Within r2SCAN+rVV10, triclinic LaVS₄ (P1̄) is found to have a V/N of 20.2 A^3/atom. Within r²SCAN, trigonal CaZr₄Al₂C₃ (P3̄m1) is found to have a V/N of 17.4 A^3/atom. tetragonal ordered KBr₀.₅Cl₀.₅ (P4/mmm) (3/3 SL) was studied in r²SCAN, where its V/N equals 33.7 A^3/atom. Within r2SCAN+rVV10, tetragonal Hg₉Zn₁₁Se₁₆S₄ (I4̄) is found to have a V/N of 24.4 A^3/atom. Within r²SCAN, θ-iron carbide is found to have a V/N of 9.6 A^3/atom. When Fe3C (Pnma) is measured, the volume is 9.67 Å³/atom (140 K, diffraction). trigonal Li₂LaScCd₂Sb₄ (P3̄m1) was studied in PBEsol, where its V/N equals 25.8 A^3/atom. Within HSE06, MnCuCo4Sn2 (P4/mmm) (remark: doubtful: the cell isn't fully relaxed) is found to have a V/N of 14.8 A^3/atom. rhombohedral zirconium diselenide (ZrSe₂) (R3̄m) (at a pressure of 1 GPa) was studied in CHGNet 0.3.0+D3(BJ) (machine-learned potential), where its V/N equals 24.1 A^3/atom. PtNi3Al4 (Im-3m) was studied in PBEsol, where its V/N equals 12.5 A^3/atom. Sr2BeP2 (Cmc21) was studied in r²SCAN, where its V/N equals 24.8 A^3/atom. Within PET-OMAD-S+D3(BJ) (machine-learned potential), delafossite YCuO2 (R-3m) (+2.4% biaxial strain in the (0001) plane) is found to have a V/N of 15.2 A^3/atom. Within r²SCAN, monoclinic Mn₂Au₈Zn (C2/m) is found to have a V/N of 16.8 A^3/atom. tetragonal indium monoselenide (InSe) (I4/mmm) was studied in r2SCAN+rVV10, where its V/N equals 24.6 A^3/atom. monoclinic La₂PtZn (P2₁/m) was studied in revTPSS, where its V/N equals 25.5 A^3/atom. Within r²SCAN, Ti6C2O3N (C2/m) is found to have a V/N of 9.9 A^3/atom. Within PET-OMat-S (machine-learned potential), tetragonal Ba₄Rh₂AgAuN₂ (P4/mmm) (P4/mmm chemical order, 100% hetero-pairs) is found to have a V/N of 25.9 A^3/atom.